r2SCAN, for the best-conducting or the mean polarisation run on Ca2Tl (space group P63/mmc, #194), wavelength: 300, thickness: 10 (remark: above a zero of ε1 at 0.74 eV that is too damped to count) finished: energy of the lowest plasmon for the best-conducting or the mean polarisation = 10.07 eV
HSE06 run on BaHgTe2 (space group I41/amd) finished: calculated band gap = 1.76 eV
r2SCAN run on Ti2WSi6 (space group C222, #21) finished: density = 6.04 g/cm³, energy above competing phases = 4 meV/atom, cohesive energy = 5.50 eV/atom, states at Fermi level = 0.25 per eV per atom
r2SCAN run on TaTc6Ga (space group I4/mmm, #139) finished: calculated band gap = 0.00 eV
PBEsol run on YScSb2 (space group P4/mmm, #123) finished: density = 5.864 g/cm³, mean distance to the nearest neighbour = 2.989 Å, mean distance from Y to its 6 nearest neighbours = 2.989 Å, mean distance from Sc to its 6 nearest neighbours = 2.989 Å
r2SCAN run on TiNb2Sn (space group F-43m, #216) finished: volume = 18.2 Å³ per atom
PBEsol run on ZrTi3Si4 (space group Pmmm, #47), +2% [100] uniaxial strain, lateral dimensions fixed finished: calculated band gap = 0.00 eV
optB88-vdW run on ZrSnS4 (space group P2/m, #10), two-dimensional structure, number of layers: 1 (remark: doubtful: it includes the strain energy of another functional's geometry) finished: formation energy = -1.06 eV per atom
r2SCAN+D3 run on Sb6O13 (space group C2, #5) finished: density = 5.64 g/cm³, energy above competing phases = 56 meV/atom
HSE06 run on half-Heusler ScPtSb (space group F-43m) finished: calculated smallest direct gap = 1.435 eV
PET-MAD-S 1.6 (machine-learned potential) run on BaAlGeH (space group P3m1) finished: lowest optical phonon at the zone centre (negative if imaginary) = 110.4 cm⁻¹
r2SCAN+rVV10 run on CsNaSe (space group P63/mmc, #194) finished: formation energy = -1.26 eV per atom
r2SCAN+rVV10 run on V2O5 (space group Cmcm, #63) finished: volume = 11.0 Å³ per atom; vs experimental value: V2O5 (Pmmn): volume 12.65 Å³/atom (diffraction)
SCAN run on TiSe2, two-dimensional structure, bilayer, one layer rotated by 180°, Se directly above Se finished: density of states within about 0.2 eV of the Fermi level = 0.224 states/eV per atom
r2SCAN run on NaScTi2O6 (space group P21/m) finished: volume = 10.4 Å³ per atom
GFN1-xTB (tight binding) run on B2NP (space group P3m1, #156) finished: bulk modulus = 218 GPa
PBEsol run on W2Ag (space group P-3m1, #164) finished: volume = 15.9 Å³ per atom
r2SCAN+rVV10 run on Ga2Al3Ge3Te4 (space group R-3m) finished: density = 4.73 g/cm³, cohesive energy = 3.58 eV/atom, states at Fermi level = 0.22 per eV per atom
PET-OMAD-S (machine-learned potential) run on ZrInN2 (space group P4/mmm, #123) finished: bulk modulus = 193 GPa
PBE+D3(BJ) run on BiSbSeTe2 (space group R3m, #160), two-dimensional structure, number of layers: 1 finished: cleavage energy = 0.45 J/m²
PBEsol with the coupling to phonons run on Ti3AlH (space group Pm-3m, #221) finished: Sommerfeld coefficient γ = 17.12 mJ/(mol K²)
r2SCAN run on HfRu2Si2 (space group I4/mmm, #139) finished: formation energy = -0.78 eV per atom
PW91 run on LiGa2 (space group Fm-3m, #225) finished: lowest optical phonon at the zone centre (negative if imaginary) = 101.5 cm⁻¹
PBEsol run on TiCuAl (space group F-43m, #216) finished: bulk modulus = 120 GPa
r2SCAN run on Mo5SiP2 (space group I4/mcm) finished: calculated band gap = 0.00 eV
r2SCAN run on WNiP (space group Pnma, #62) finished: density = 12.42 g/cm³, energy above competing phases = 81 meV/atom, cohesive energy = 5.65 eV/atom, states at Fermi level = 0.81 per eV per atom
PBEsol run on delta′-NbN (space group P63/mmc), +1% biaxial strain in the (0001) plane finished: lowest optical phonon at the zone centre (negative if imaginary) = 165.7 cm⁻¹, resistivity from phonons at 300 K (in the basal plane) = 16.18 μΩ cm, resistivity from phonons at 300 K (along c) = 13.02 μΩ cm, electron-phonon coupling constant λ = 0.200, electrons' mean free path at 300 K = 14.49 nm; vs experimental value: unstrained NbN (cubic, Fm-3m): resistivity 58 μΩ cm; unstrained NbN (fcc, Fm-3m): resistivity 78 μΩ cm; unstrained NbN (phase not stated): electron–phonon coupling constant 0.95 (femtosecond pump-probe reflectivity)
SevenNet-0 (machine-learned potential) run on TaWMoP3 (space group P3m1, #156) finished: bulk modulus = 221 GPa
r2SCAN, for the best-conducting or the mean polarisation run on Ti2Al6SiC (space group R-3m) finished: energy of the lowest plasmon for the best-conducting or the mean polarisation = 16.61 eV
r2SCAN run on CaYNiH5 (space group I4mm, #107) finished: density = 4.04 g/cm³, energy above competing phases = 36 meV/atom, cohesive energy = 3.40 eV/atom, states at Fermi level = 0.10 per eV per atom
r2SCAN, for the best-conducting or the mean polarisation run on CsAu3 (space group R-3m) (remark: above a zero of ε1 at 4.52 eV that is too damped to count) finished: energy of the lowest plasmon for the best-conducting or the mean polarisation = 5.87 eV
r2SCAN run on CaGa2P2 (space group P63/mmc, #194) finished: density = 3.83 g/cm³, energy above competing phases = -34 meV/atom, cohesive energy = 3.72 eV/atom; vs experimental value: density 3.853 g/cm³ (hexagonal, single crystal, 200 K, X-ray density)